{"formula": "trigonal potassium bismuth sulfide", "sg": "P-3m1, no. 164", "lab value": "KBiS2 (alloy, Fm-3m): band gap 1.23 eV (diffuse reflectance)", "xc": "HSE06", "computed min. direct gap [eV]": 2.458}
{"formula": "trigonal AlGaN2", "sg": "P3m1, no. 156", "case": "at a pressure of 3 GPa", "xc": "HSE06", "computed min. direct gap [eV]": 4.344}
{"formula": "rhombohedral GeI3", "sg": "R-3, no. 148", "case": "(10-10) plane strained biaxially by -3%", "xc": "GW (G₀W₀@r2SCAN)", "computed min. direct gap [eV]": 3.882}
{"formula": "monoclinic Ca2LaScCu2Se6", "sg": "Pm, no. 6", "xc": "revPBE0", "computed min. direct gap [eV]": 2.099}
{"formula": "Y2S3", "sg": "P-3m1", "lab value": "Y2S3 (monoclinic, P21/m): band gap 2.58 eV", "xc": "HSE06", "computed min. direct gap [eV]": 3.042, "polycrystalline shear modulus in the Voigt-Reuss-Hill approximation [GPa]": 15.87, "Young's modulus (Voigt–Reuss–Hill average) [GPa]": 44.35, "single-crystal elastic constant C11 [GPa]": 102.3, "single-crystal elastic constant C12 [GPa]": 66.92, "single-crystal elastic constant C13 [GPa]": 57.98}
{"formula": "rhombohedral barium titanate", "case": "(11-20) plane strained biaxially by +0.8%", "lab value": "unstrained BaTiO3 (tetragonal, P4mm): smallest direct gap 3.05 eV (single crystal, 298 K, from k^2 extrapolation, optical absorption edge)", "xc": "HISS", "computed min. direct gap [eV]": 5.149}
{"formula": "Sr2AgAs", "sg": "R-3m", "case": "on the lattice of Sr2AgP", "xc": "HSE06", "computed min. direct gap [eV]": 0.875}
{"formula": "(100)-oriented orthorhombic K3F2Br surface", "sg": "Immm, no. 71", "case": "10.7 Å thick film", "xc": "r2SCAN+SOC", "computed min. direct gap [eV]": 4.143}
{"formula": "Na2Cu2ZrS4", "sg": "C2/m", "xc": "SCAN0", "computed min. direct gap [eV]": 1.597}
{"formula": "monoclinic TeSe2", "sg": "C2, no. 5", "xc": "HSE06+D3", "computed min. direct gap [eV]": 1.821}
{"formula": "YNbSe4", "sg": "I41/a", "xc": "HSE06", "computed min. direct gap [eV]": 1.155}
{"formula": "Zn5CdB2P2O14", "sg": "P1", "xc": "HSEsol", "computed min. direct gap [eV]": 4.929}